First-principles data

a-(Na$_2$O)$_{0.147}$(K$_2$O)$_{0.162}$(BaO)$_{0.184}$(P$_2$O$_5$)$_{0.507}$ was studied in r2SCAN+rVV10 (remark: a learned potential made the glass; this method failed its lab check; its conductivities tend to be low), where its κ$_{AF}$ at 100 K equals 0.292 W/m-K, its κ$_{AF}$ at 150 K equals 0.340 W/m-K, its κ$_{AF}$ at 200 K equals 0.369 W/m-K, its κ$_{AF}$ at 250 K equals 0.391 W/m-K, its κ$_{AF}$ at 400 K equals 0.433 W/m-K and its κ$_{AF}$ at 500 K equals 0.449 W/m-K.
Within rVV10, ZrSn$_2$S$_5$Se (space group #156) is found to have a min. optical phonon freq. at Γ (imag. as negative) of 21.61 cm-1.
Within r²SCAN, Mn4Ga11 (space group P-1) is found to have an elastic constant C$_{44}$ of 32.4 GPa, an elastic constant C$_{55}$ of 41.2 GPa, an elastic constant C$_{66}$ of 47.9 GPa, an elastic constant C$_{14}$ of -6.9 GPa, an elastic constant C$_{15}$ of -2.3 GPa and an elastic constant C$_{16}$ of -7.0 GPa.
CuAlW$_2$O$_8$ (space group #13) was studied in r²SCAN, where its elastic constant C$_{46}$ equals -3.3 GPa.
Within r²SCAN, KGeIO$_6$ (space group #149) is found to have an E(VB) − E(VB−1) of 0.01 eV.
Within r2SCAN+rVV10, amorphous Si15Ge12Te38Se35 (remark: a learned potential made the glass; this method failed its lab check; its conductivities tend to be low) is found to have a κ$_{AF}$ at 100 K of 0.115 W/m-K, a κ$_{AF}$ at 150 K of 0.120 W/m-K, a κ$_{AF}$ at 200 K of 0.123 W/m-K, a κ$_{AF}$ at 250 K of 0.124 W/m-K, a κ$_{AF}$ at 400 K of 0.126 W/m-K and a κ$_{AF}$ at 500 K of 0.126 W/m-K.
SrPdGa (space group #62) was studied in r²SCAN, where its interband ε$_2$ at 0.5 eV equals 61, its interband ε$_2$ at 0.75 eV equals 42, its interband ε$_2$ at 1 eV equals 32, its interband ε$_2$ at 1.25 eV equals 24, its interband ε$_2$ at 1.5 eV equals 18 and its interband ε$_2$ at 2 eV equals 15.
TaNb3Mn4 (space group P4/mmm) was studied in r²SCAN, where its 400–700 nm absorption cross section per volume of a sphere in water in the small-particle limit equals 6.9 μm²/μm³ and its 700–1350 nm absorption cross section per volume of a sphere in water in the small-particle limit equals 2.1 μm²/μm³.
Within r²SCAN, the (010) facet of MgIn$_2$F$_4$ (space group #15) (2 F termination above 2 In) is found to have a surface energy of 0.27 J/m^2.
Ba$_2$Fe$_2$P$_2$N (space group #12) was studied in r²SCAN, where its valence-band separation E$_{v1}$ − E$_{v2}$ within the VBM spin channel equals 0.00 eV.
Within r2SCAN+rVV10, AuNb2Te4 (space group C2/m) is found to have a distance between the nearest gold and tellurium atoms of 2.72 Å and a distance between the nearest niobium and tellurium atoms of 2.76 Å.
Within r²SCAN, Ca$_{11}$Fe$_2$N$_{10}$ (space group #8) is found to have a hole effective mass along the a axis of 1.7 m_0 and a hole mass along the b-axis of 2.0 m_0.
A silicon atom occupying an aluminum lattice site in CuAl$_3$As$_2$Se$_2$ (space group #115) (1d (0, 0, 0.5), growth limit minimizing the defect's ΔH$_f$) was studied in r2SCAN with HSE06 band edges, where its E$_{form}$ at the VBM (q = +1) equals -0.34 eV and its E$_{form}$ at the VBM (q = -1) equals 3.22 eV.
Within HSE06, MgMnF4 (space group P21/c) is found to have a computed direct band gap of 5.59 eV.
Within r²SCAN, Mn$_4$Ga$_5$Al$_4$Si$_2$ (space group #2) is found to have a shear modulus of elasticity of 61 GPa and a Young's modulus of 147 GPa.
Within r²SCAN, LaSnS$_3$ (space group #62) is found to have a reflectivity (450 nm) of 32 %, a reflectivity (550 nm) of 34 %, a reflectivity (633 nm) of 30 % and a reflectivity (650 nm) of 31 %.
Within PET-OMAD-S (machine-learned potential), YHfB$_4$ (space group #191) (1/1 superlattice) is found to have a volume per atom of 10.7 Å³/atom.
Within HSE06, a titanium atom occupying a silicon lattice site next to an arsenic atom occupying a silicon lattice site in 4H-SiC (space group #186) (remark: shallow levels aren't counted) is found to have a most positive stable net charge of 1 e and a minimum stable defect charge q of 0 e.
Within SevenNet-l3i5 (machine-learned potential), Cd substituting for Al in In4AlAs4Sb (space group I-4m2) (1 in 5) is found to have a substitution energy of 0.42 eV.
Within r²SCAN, PtAlO2 (space group R-3m) is found to have a magnetization M of 0.00 μB per atom.
A chromium atom occupying a gallium lattice site in Y$_4$Ga$_2$O$_9$ (space group #14) (atomic position 4e: 0.45, 0.17, 0.12) was studied in r2SCAN with HSE06 band edges, where its number of singly occupied orbitals in the -3 charge state equals 4.
Within HSE06, MnS (space group #38) is found to have a computed bandgap of 2.49 eV.
Within BLYP, akermanite Ca$_2$MgSi$_2$O$_7$ is found to have an elastic modulus C$_{33}$ of 139 GPa, an elastic modulus C$_{44}$ of 15.2 GPa and an elastic modulus C$_{66}$ of 59.9 GPa. Measurements on it find a C33 of 151 GPa (295 K, piezoelectric resonance), a C44 of 30 GPa (295 K, piezoelectric resonance) and a C66 of 54 GPa (295 K, piezoelectric resonance).
Ba$_2$GdSbO$_6$ (space group #148) was studied in r²SCAN, where its J$_s$ equals 0.53 T.
Within evGW0 from r2SCAN, rock salt CaO (space group #225) is found to have a lowest direct quasiparticle bandgap at the evGW₀ level of 7.28 eV. Experiment gives it a smallest direct gap of 7.08 eV (assigned to Γ though others put the least direct gap at X, at an unstated temperature).
Within r²SCAN, Ba3ZnRu2O9 (space group P63/mmc) is found to have a √⟨u_c²⟩ of Ba at 298 K of 0.089 Å, an rms vibrational amplitude of barium in a direction perpendicular to c at 298 K of 0.081 Å, a √⟨u_c²⟩ of Zn at 298 K of 0.076 Å, an rms vibrational amplitude of zinc in a direction perpendicular to c at 298 K of 0.077 Å, a √⟨u_c²⟩ of Ru at 298 K of 0.062 Å and an rms vibrational amplitude of ruthenium in a direction perpendicular to c at 298 K of 0.061 Å.
Ti$_{10}$AuSb$_5$ (space group #97) was studied in r²SCAN, where its spectral width of the hyperbolic regime equals 0.00 eV and its interband ε$_2$ averaged over 800–2500 nm equals 40.
CuInMo2O8 (space group C2/c) was studied in HSE06+SOC, where its intrinsic carrier concentration at 600 K equals 5.9e+15 cm^-3 and its intrinsic carrier concentration at 900 K equals 4.8e+17 cm^-3.
Ca2InAl (space group Fm-3m) was studied in r²SCAN, where its average Bader charge of Ca equals 1.29 e, its average Bader charge of In equals -1.34 e and its average Bader charge of Al equals -1.24 e.
Mn$_2$Al (space group #63) was studied in r²SCAN, where its principal component of the electric field gradient at the aluminum site equals -0.83 ×10²¹ V/m², its Al-site field-gradient asymmetry parameter equals 0.19, its magnitude of the Al quadrupole coupling constant equals 2.95 MHz and its highest nuclear quadrupole resonance frequency of aluminum equals 0.878 MHz.
An ultrathin sheet of Th$_2$S$_2$SeH$_2$ (space group #166) (2L) was studied in HSEsol, where its surface ionization potential (IP) equals 7.82 eV.
Within r2SCAN+U+rVV10, CsKCoCl4 (space group P21/m) is found to have an E$_{hull}$ of 9 meV/atom and a volumetric mass density of 3.01 g/cm3.